DFT results

## La4FeAu (C2/c)
DFT (r2SCAN) results
calculated energy gap: 0.00 eV

## InGaPAs (R3m)
DFT (PBEsol) results
cell volume per atom: 24.0 Å^3/atom

## GeAsSe (C2/m), substitutional iodine on the selenium site (I_{Se}), in the growth that favours it most
r2SCAN+rVV10 with HSE06 band edges results
remark: further charges may be stable
formation energy at the VBM for charge state +1: 1.14 eV
formation energy at the VBM for charge state 0: 1.82 eV

## Mn2Pd3Co4 (C2/m)
hybrid DFT (HSE06) results
net magnetization: 1.86 Bohr magnetons per atom

## MgSeO4 (Pnma), interstitial Mg
r2SCAN with HSE06 band edges results
remark: further charges may be stable
zero-phonon line energy E_ZPL for capture of a hole by the defect with charge +1: 3.11 eV
E_rel (h⁺ capture at q = +1): 2.03 eV
mean phonon energy E_ph for capture of a hole by the +1 charge state: 47 meV
lower limit of the Huang-Rhys parameter for hole capture at q = +1: 43.0
classical activation barrier to radiationless hole capture at a centre of charge +1: 0.14 eV
peak emission energy E_em for hole capture at charge +1 (if radiative): 1.08 eV

## BeSiO3 (Ibam)
DD-RSH-CAM results
calculated difference between the lowest direct and fundamental band gaps (E_dir − E_g) in DD-RSH-CAM: 0.18 eV

## SrNb0.25Ti0.75O3 (Pm-3m), random alloy
DFT (r2SCAN) results
cell volume per atom: 12.2 Å^3/atom

## chalcopyrite silver thioaluminate (I-42d), p-type conduction
HSE06+SOC results
Seebeck coefficient at 900 K and a carrier concentration of 1e+18 cm⁻³: 820 uV/K
Seebeck coefficient at 900 K and a carrier concentration of 1e+19 cm⁻³: 622 uV/K
Seebeck coefficient at 900 K and a carrier concentration of 1e+20 cm⁻³: 423 uV/K
Seebeck coefficient at 900 K and a carrier concentration of 1e+21 cm⁻³: 222 uV/K

## UPt4Au (F-43m)
DFT (r2SCAN) results
net magnetization: 0.00 Bohr magnetons per atom

## RhWNb4 (P2/m)
DFT (r2SCAN) results
bare plasma frequency ω_pl: 4.00 eV
rms electron group velocity at E_F: 3.71 ×10⁵ m/s
bulk resistivity × electron mean free path: 12.6 ×10⁻¹⁶ Ω m²
minimum plasma energy ħω_p: 3.70 eV
ω_p,max: 4.15 eV
figure of merit ρλ along the optimal transport axis: 11.7 ×10⁻¹⁶ Ω m²

## TiBa2S4(010) (Pnma), S-terminated, with Ba2TiS2 beneath, from the bulk band edges
r2SCAN+rVV10 results
conduction band minimum below the vacuum level: 3.55 eV

## MnRb2F8 (Pnma)
r2SCAN+rVV10 results
theoretical density: 3.96 g/cc
E_hull (compound itself excluded from the hull): 245 meV/atom
cohesive energy (E_coh): 3.38 eV per atom

## TaCoSr2O6 (Fm-3m), self-trapped hole (STH)
DFT (r2SCAN) results
self-trapping energy: 0.30 eV
height of the level above the top of the valence band: 0.70 eV
distortion energy E_dist: 0.40 eV

## SrCaGaGeN (P21/m)
HSE06+SOC results
ratio of electrical conductivity to relaxation time at 300 K without doping: 0.00031 ×10¹⁸ per Ω m s
ratio of electrical conductivity to relaxation time at 600 K without doping: 0.096 ×10¹⁸ per Ω m s
ratio of electrical conductivity to relaxation time at 900 K without doping: 0.81 ×10¹⁸ per Ω m s

## beryllium (Be) (P6_3/mmc)
DFT (PBEsol) results
c33: 387 GPa
c44: 167 GPa
c66: 146 GPa
observed: C33 336.4 GPa (hcp, single crystal, 298 K), C44 170.6 GPa (hcp, single crystal, 298 K), C66 132.8 GPa

## CuRuZrSc (P4mm)
DFT (r2SCAN) results
color coordinate L*: 76
a* value: -2
CIELAB b*: 4
CIE 1976 a,b chroma: 4

## CuAgGa (C2/m)
DFT (r2SCAN) results
intensity reflection coefficient at 450 nm: 64 %
intensity reflection coefficient at 550 nm: 67 %
intensity reflection coefficient at 633 nm: 72 %
intensity reflection coefficient at 650 nm: 73 %

## alpha-NbO2 (I41/a), (100) surface, ending in O over O and Nb, from the bulk band edges
DFT (r2SCAN) results
conduction band minimum below the vacuum level: 3.77 eV

## calcium diantimonide (CaSb2) (P2_1/m)
PBEsol+SOC results
free-carrier plasma frequency: 4.4 eV
root-mean-square Fermi velocity: 0.90 ×10⁶ m/s
electronic density of states N(E_F) for both spin directions: 0.25 per eV per atom
electron–phonon coupling constant λ: 0.45
electron–phonon transport coupling constant λ_tr: 0.67
phonon energy at 50% of the integrated transport EPC strength λ_tr: 9.0 meV
observed: electron–phonon coupling constant 0.458 (monoclinic, single crystal, by McMillan's formula, specific heat and Tc)

## NiPdGaF6 (C2/c)
r2SCAN+U results
constant-volume specific heat capacity at 298 K: 0.543 kJ/(kg K)

## RuSnGe (F-43m)
DFT (PBEsol) results
incompressibility: 130 GPa

## cubic NaBr(100)/orthorhombic PtGeSe(010) junction
r2SCAN+rVV10 results
work of separation: 0.431 J/m2
shortest interfacial contact distance: 2.86 Å
potential step due to the interface dipole: -0.833 eV

## chalcopyrite ZnGeAs2 (I-42d), +2.4% biaxial strain in the (110) plane
PET-OMat-S (machine-learned potential) results
E_strained − E_unstrained: 10.92 meV/atom
mean in-plane normal stress in the tension-positive convention: 2.956 GPa

## SrNi2B2 (Cmcm)
DFT (r2SCAN) results
net magnetization: 0.00 Bohr magnetons per atom

## ScIn(PO4)2 (I-4m2)
DFT (r2SCAN) results
κ_L along a at 300 K (BTE, r2SCAN): 8.78 W m⁻¹ K⁻¹
lattice thermal cond. κ_latt ∥ b (T = 300 K, r2SCAN, Boltzmann eq.): 8.78 W m⁻¹ K⁻¹
c-axis κ_lat at 300 K from first-principles Boltzmann transport (r²SCAN): 11.16 W m⁻¹ K⁻¹
phonon mean free path at which the normalized cumulative κ_L reaches 0.5 (BTE with r2SCAN, T = 300 K): 29.9 nm
average LTC at 300 K excluding isotope scattering, from r2SCAN Boltzmann transport calculations: 9.59 W m⁻¹ K⁻¹
Γ_4ph/Γ_total of heat-carrying phonons at 300 K (r2SCAN, BTE): 5.3 %

## Al11O15N (P1), missing oxygen atom (V_{O}), site 1a at 0.5 1.0 0.25
r2SCAN with HSE06 band edges results
remark: further charges may be stable
zero-phonon line energy E_ZPL for capture of a hole by the defect with charge 0: 3.06 eV
E_rel (h⁺ capture at q = 0): 1.60 eV
mean phonon energy E_ph for capture of a hole by the 0 charge state: 68 meV
lower limit of the Huang-Rhys parameter for hole capture at q = 0: 23.7
classical activation barrier to radiationless hole capture at a centre of charge 0: 0.33 eV
peak emission energy E_em for hole capture at charge 0 (if radiative): 1.46 eV

## Ni2Ca3Ge8 (Cmmm)
DFT (r2SCAN) results
cell volume per atom: 19.4 Å^3/atom

## NpAl2Sr3O9 (P-3m1)
hybrid DFT (HSE06) results
calculated minimum direct band gap: 3.21 eV

## AgCoGe (P2_1/m)
DFT (r2SCAN) results
ΔH_f: -0.02 eV per atom

## cubic FeNi3(100)/tetragonal Ni2B(211) junction
r2SCAN+rVV10 results
work of separation: 4.25 J/m2
shortest interfacial contact distance: 1.95 Å
work function difference (film minus the substrate): -0.587 eV

## CdSnTeSe (P4/mmm), at 1 GPa
DFT (r2SCAN) results
lattice parameter along the a axis: 4.289 Å
lattice constant c: 5.898 Å
theoretical density: 6.701 g/cc
mean nearest-neighbour (NN) spacing: 2.949 Å
shortest Cd nearest-neighbour distance: 2.949 Å
longest Cd bond length in the first coordination shell: 3.033 Å

## YHfNi2P2 (P63/mmc)
DFT (r2SCAN) results
color coordinate L*: 67
a* value: 13
CIELAB b*: 1
CIE 1976 a,b chroma: 13